First-principles data

Q: What does r2SCAN+SOC give for Sn2Ge3 (R3m)?
A: The formation energy is 0.05 eV/atom.

Q: What does r2SCAN give for the (110) surface plane of NbFe2In (Fm-3m) (4.3 Å slab)?
A: The magnetic moment per atom is 1.09 Bohr magnetons per atom.

Q: What does r2SCAN give for CaY2PdO6 (P21/c)?
A: The principal component of the electric field gradient at the yttrium site is -10.6 ×10²¹ V/m², the ηQ(Y) is 0.76, the principal component of the electric field gradient at the calcium site is -2.28 ×10²¹ V/m², the ηQ(Ca) is 0.71, the unsigned quadrupole coupling constant (QCC) of Ca is 2.25 MHz and the Ca NQR frequency ν_NQR (highest line) is 0.455 MHz.

Q: What does r2SCAN give for YRhO3 (Cmcm)?
A: The bulk modulus K is 216 GPa.

Task: estimate the r2SCAN result for Ag6PtF12 (R-3).
Answer: principal component of the electric field gradient at the silver site 2.31 ×10²¹ V/m² and ηQ(Ag) 0.12

Task: estimate the r2SCAN result for La2Rh4BiAs3 (P-4m2).
Answer: unscreened free-carrier plasma energy ħω_p 2.98 eV, smallest principal Drude plasma energy ħω_p 2.53 eV, first (lowest) plasmon energy 14.76 eV, solar absorptance αs (opaque) 47 %, T_vis of a 10 nm film 31 % and hyperbolic spectral bandwidth Δ(ħω) 0.00 eV

Q: What does HSE06 give for the (010) surface of RbSbF3Br (P-1) (13.6 Å film)?
A: The calculated lowest direct band-gap energy E_dir is 4.945 eV.

Q: What does r2SCAN+rVV10 give for KNa2AcBr6 (R3)?
A: The volume is 34.2 A^3/atom.

Q: What does r2SCAN+rVV10 give for Au3ZrTe4 (P-43m)?
A: The elastic shear modulus is 16.4 GPa, the Young's modulus is 42.1 GPa, the ν is 0.29, the mass per unit volume is 8.44 g/cm³, the incompressibility K is 32.7 GPa and the universal anisotropy factor AU is 0.00.

When PbCl2 (Pnma) is measured, the formation enthalpy is -359 kJ/mol (standard enthalpy quoted from a thermochemical table).
Task: estimate the r2SCAN+rVV10 result for cotunnite (PbCl2) (Pnma).
Answer: formation energy -1.45 eV/atom

Q: What does r2SCAN+rVV10 give for triclinic In4Sn3O12 (001) covered by cubic TmAu (100) (remark: this method failed a lab check: work of separation)?
A: The ideal work of separation (W_sep) is 4.52 J/m^2.

Q: What does r2SCAN+rVV10 give for PdSO3 (P21/m)?
A: The geometric thickness of one layer (without vdW radii) is 2.32 Å, the center-to-center distance between adjacent layers in the bulk is 4.36 Å and the min. interlayer contact length is 2.77 Å.

Q: What does r2SCAN give for IrPd2In4 (I4/mmm)?
A: The iridium 5d occupation number per atom is 8.2, the Ir 5d-band center vs. EF (occupied states) is -2.74 eV, the palladium 4d occupation number per atom is 9.4, the Pd 4d-band center vs. EF (occupied states) is -3.60 eV, the indium 5s occupation number per atom is 1.0 and the In 5s-band center vs. EF (occupied states) is -6.73 eV.

When unstrained Ca2FeMoO6 (monoclinic double perovskite, P21/c) is measured, the saturation moment per atom is 0.37 μB (ceramic, SQUID magnetometry).
Q: What does HSE06 give for Ca2FeMoO6 (P4/mmm) (on the lattice of Sr2FeMoO6) (remark: doubtful)?
A: The magnetic moment per atom is 0.40 Bohr magnetons per atom.

Q: What does PET-OMAD-S (machine-learned potential) give for LiVF6 (C2/m) (-2.4% uniaxial deformation along [001])?
A: The E(ε) − E(0) is 0.666 meV atom⁻¹ and the uniaxial normal stress (compression negative) is -0.660 GPa.

Task: estimate the r2SCAN result for Al5As3S3 (Pmm2) (temperature: 600 K).
Answer: κL along a in a single 100 nm grain 8.3 W m-1 K-1, intragrain lattice thermal conductivity along b for a grain size of 100 nm 2.8 W m-1 K-1 and intragrain lattice thermal conductivity along c for a grain size of 100 nm 4.2 W m-1 K-1

Task: estimate the r2SCAN result for ordered Sc3SiSe1.5S0.5 (C2/m).
Answer: ρλ along the worst axis 26.4 ×10⁻¹⁶ Ω m²

When Ga4SnSe7 (Pc) is measured, the volume is 26.25 Å³/atom (293 K, diffraction).
Q: What does r2SCANh give for Ga4SnSe7 (Pc)?
A: The volume is 27.0 A^3/atom.

Q: What does r2SCAN+rVV10 give for C8H18BrLiN2O4 (Fdd2)?
A: The calculated band gap Eg is 4.93 eV.

Q: What does PBEsol+D3 give for GaAl6NAs6 (Cm) (+2.4% uniaxial deformation along [100])?
A: The calculated band gap Eg is 0.18 eV.

Q: What does PBEsol give for Be2Al2Si2P5N (P1) (-2.4% uniaxial deformation along [100]) (remark: doubtful)?
A: The static εr is 13.0.

Q: What does r2SCAN give for GaAl14Si (Amm2)?
A: The average partial charge on gallium by Bader partitioning is -0.71 e, the average partial charge on aluminum by Bader partitioning is 0.15 e and the average partial charge on silicon by Bader partitioning is -1.40 e.

Task: estimate the r2SCAN result for Y3MgRh4 (R-3m).
Answer: formation energy -0.80 eV/atom

Q: What does PBEsol give for Mg2Zn5S7 (R3m)?
A: The static εr is 8.3.